According to r2SCAN+U, DyNiO3 in Pnma has an ω_p of 2.10 eV, a Fermi-surface rms average of v_F of 3.79 ×10⁵ m/s, a ρ·λ of 44.9 ×10⁻¹⁶ Ω m², a minimum plasma frequency of 1.96 eV, a maximum plasma frequency of 2.19 eV and a ρ_0λ along the best axis of 39.3 ×10⁻¹⁶ Ω m². According to r2SCAN+U, PbCu4(SeO3)4Br2 in C2/c has a net magnetic moment μ of 0.00 μB per atom. At the r2SCAN with spin–orbit coupling level, holes in strontianite (strontium carbonate) in Pnma shows a Seebeck coefficient at 300 K and a carrier concentration of 1e+18 cm⁻³ of 705 μV/K, a Seebeck coefficient at 300 K and a carrier concentration of 1e+19 cm⁻³ of 507 μV/K, a Seebeck coefficient at 300 K and a carrier concentration of 1e+20 cm⁻³ of 310 μV/K and a Seebeck coefficient at 300 K and a carrier concentration of 1e+21 cm⁻³ of 126 μV/K. According to HSE06 with spin–orbit coupling, holes in Mg2Si2AsP3 in C2 has a largest ratio of power factor to scattering time at 300 K of 25 ×10¹⁰ W/(m K² s), a largest ratio of power factor to scattering time at 600 K of 51 ×10¹⁰ W/(m K² s) and a largest ratio of power factor to scattering time at 900 K of 63 ×10¹⁰ W/(m K² s). According to vdW-DF-cx, Ca2IrZnC in P4/mmm has a lowest zone-center optical phonon frequency (negative if imaginary) of -25.00 cm-1. At the r2SCAN with spin–orbit coupling level, holes in åkermanite (dicalcium magnesium disilicate) shows a Seebeck coefficient at 600 K and a carrier concentration of 1e+18 cm⁻³ of 833 μV/K, a Seebeck coefficient at 600 K and a carrier concentration of 1e+19 cm⁻³ of 634 μV/K, a Seebeck coefficient at 600 K and a carrier concentration of 1e+20 cm⁻³ of 436 μV/K and a Seebeck coefficient at 600 K and a carrier concentration of 1e+21 cm⁻³ of 239 μV/K. At the HSE06 level, the point defect Co_Si in amorphous Si2N2O (avg. over sites) (remark: this method missed its lab check in oxides; a learned potential made the glass) shows a vertical (Franck–Condon) -1 → -2 transition level above the VBM of 3.19 eV and an E_CBM − ε_vert(-1→-2) of 1.50 eV. According to r2SCAN, Zr2InN in R-3m has a TCR at 300 K of 0.40 % per K, a ρ(77 K) of 3.8 μΩ cm, an electrical resistivity ρ at 300 K of a 8 nm wire oriented along the most favourable of the three axes of 50 μΩ cm, a 300 K current-weighted mean free path of conduction electrons of 6.5 nm, a Drude momentum relaxation time at 300 K of 10 fs and an electron thermal conductivity k_e at 300 K (WF law) of 24 W m-1 K-1. At the r2SCAN+rVV10 level, Zn2In2Te5 in C2 shows a mass density of 5.70 g/cm3, a decomposition energy (negative if stable) of 14 meV/atom and a cohesive energy (E_coh) of 2.83 eV per atom. According to PBEsol, CsFeSb in P4/nmm has a ΔE_f of -0.05 eV per atom. When ZrC (Fm-3m) is measured, the volume is 12.98 Å³/atom (298 K, diffraction). At the PET-OMAD-S (machine-learned potential) level, rock salt zirconium carbide in Fm-3m shows a mean atomic volume of 12.7 Å3/atom. At the r2SCAN level, HfNb2Al2 in P4/mbm shows a mean atomic volume of 17.8 Å3/atom.